Within r2SCAN+rVV10, Sr2Y3Te6 [C2/m] (remark: metallic, and in good metals electrons carry most of the heat) is found to have a Pugh's ductility index (B/G) of 1.60, a compressional wave velocity of 3.71 km/s, a sound velocity vT (shear mode) of 2.17 km/s, a mean acoustic wave velocity of 2.40 km/s, a T_Debye of 219 K and a glass limit of κ_lat of 0.42 W/(m K).
LaNiAs2 [I-4m2] was studied in r2SCAN (remark: metallic, and in good metals electrons carry most of the heat), where its Pugh's ductility index (B/G) equals 1.66, its compressional wave velocity equals 5.05 km/s, its sound velocity vT (shear mode) equals 2.92 km/s, its mean acoustic wave velocity equals 3.24 km/s, its T_Debye equals 353 K and its glass limit of κ_lat equals 0.81 W/(m K).
Within r2SCAN, CrN [Cmcm] is found to have a Pugh's ductility index (B/G) of 1.33, a compressional wave velocity of 9.25 km/s, a sound velocity vT (shear mode) of 5.67 km/s, a mean acoustic wave velocity of 6.26 km/s, a T_Debye of 901 K and a glass limit of κ_lat of 2.7 W/(m K).
Within r2SCAN, MnNi6In [P4/mmm] (remark: metallic, and in good metals electrons carry most of the heat) is found to have a Pugh's ductility index (B/G) of 2.13, a compressional wave velocity of 5.63 km/s, a sound velocity vT (shear mode) of 3.03 km/s, a mean acoustic wave velocity of 3.38 km/s, a T_Debye of 440 K and a glass limit of κ_lat of 1.2 W/(m K).
Mn5Ga6 [C2/m] was studied in r2SCAN (remark: metallic, and in good metals electrons carry most of the heat), where its Pugh's ductility index (B/G) equals 1.72, its compressional wave velocity equals 4.58 km/s, its sound velocity vT (shear mode) equals 2.62 km/s, its mean acoustic wave velocity equals 2.91 km/s, its T_Debye equals 351 K and its glass limit of κ_lat equals 0.90 W/(m K).
Ba2SnO2Se2 [I4/mmm] was studied in r2SCAN, where its Pugh's ductility index (B/G) equals 1.81, its compressional wave velocity equals 3.95 km/s, its sound velocity vT (shear mode) equals 2.23 km/s, its mean acoustic wave velocity equals 2.48 km/s, its T_Debye equals 261 K and its glass limit of κ_lat equals 0.59 W/(m K).
niobium monoarsenide [Pnma] was studied in r2SCAN (remark: metallic, and in good metals electrons carry most of the heat), where its Pugh's ductility index (B/G) equals 1.86, its compressional wave velocity equals 5.67 km/s, its sound velocity vT (shear mode) equals 3.17 km/s, its mean acoustic wave velocity equals 3.53 km/s, its T_Debye equals 401 K and its glass limit of κ_lat equals 0.97 W/(m K). Measurements on NbAs (Weyl semimetal phase, I41md) find a Debye temperature of 450 K (single crystal, calorimetric, thermal relaxation calorimetry).
RbAgO [I4/mmm] was studied in r2SCAN, where its Pugh's ductility index (B/G) equals 2.51, its compressional wave velocity equals 3.06 km/s, its sound velocity vT (shear mode) equals 1.56 km/s, its mean acoustic wave velocity equals 1.75 km/s, its T_Debye equals 180 K and its glass limit of κ_lat equals 0.41 W/(m K).
URuSn [P-62m] was studied in r2SCAN (remark: metallic, and in good metals electrons carry most of the heat), where its Pugh's ductility index (B/G) equals 2.84, its compressional wave velocity equals 4.03 km/s, its sound velocity vT (shear mode) equals 1.97 km/s, its mean acoustic wave velocity equals 2.22 km/s, its T_Debye equals 240 K and its glass limit of κ_lat equals 0.59 W/(m K).
Within r2SCAN, Mg3Cu4Ge2 [P-62m] (remark: metallic, and in good metals electrons carry most of the heat) is found to have a Pugh's ductility index (B/G) of 2.68, a compressional wave velocity of 4.91 km/s, a sound velocity vT (shear mode) of 2.45 km/s, a mean acoustic wave velocity of 2.75 km/s, a T_Debye of 329 K and a glass limit of κ_lat of 0.88 W/(m K).
CaPd4Ga8 [I4/mmm] was studied in r2SCAN (remark: metallic, and in good metals electrons carry most of the heat), where its Pugh's ductility index (B/G) equals 2.33, its compressional wave velocity equals 4.64 km/s, its sound velocity vT (shear mode) equals 2.43 km/s, its mean acoustic wave velocity equals 2.71 km/s, its T_Debye equals 319 K and its glass limit of κ_lat equals 0.82 W/(m K).
Within r2SCAN, HfMn6Ga6 [Imm2] (remark: metallic, and in good metals electrons carry most of the heat) is found to have a Pugh's ductility index (B/G) of 1.35, a compressional wave velocity of 4.84 km/s, a sound velocity vT (shear mode) of 2.95 km/s, a mean acoustic wave velocity of 3.26 km/s, a T_Debye of 394 K and a glass limit of κ_lat of 0.98 W/(m K).
Within r2SCAN+U, Co7Sb2O12 [C2] is found to have a Pugh's ductility index (B/G) of 2.71, a compressional wave velocity of 6.32 km/s, a sound velocity vT (shear mode) of 3.14 km/s, a mean acoustic wave velocity of 3.53 km/s, a T_Debye of 467 K and a glass limit of κ_lat of 1.4 W/(m K).
Sn3SeS3 [P21/m] was studied in r2SCAN+rVV10, where its Pugh's ductility index (B/G) equals 1.61, its compressional wave velocity equals 3.09 km/s, its sound velocity vT (shear mode) equals 1.80 km/s, its mean acoustic wave velocity equals 2.00 km/s, its T_Debye equals 200 K and its glass limit of κ_lat equals 0.42 W/(m K).
Within r2SCAN, BaAu4Al8Si [P4mm] (remark: metallic, and in good metals electrons carry most of the heat) is found to have a Pugh's ductility index (B/G) of 1.96, a compressional wave velocity of 4.75 km/s, a sound velocity vT (shear mode) of 2.62 km/s, a mean acoustic wave velocity of 2.92 km/s, a T_Debye of 324 K and a glass limit of κ_lat of 0.77 W/(m K).
Zr6Cu16Al7 [Fm-3m] was studied in r2SCAN (remark: metallic, and in good metals electrons carry most of the heat), where its Pugh's ductility index (B/G) equals 1.68, its compressional wave velocity equals 6.06 km/s, its sound velocity vT (shear mode) equals 3.49 km/s, its mean acoustic wave velocity equals 3.87 km/s, its T_Debye equals 474 K and its glass limit of κ_lat equals 1.2 W/(m K).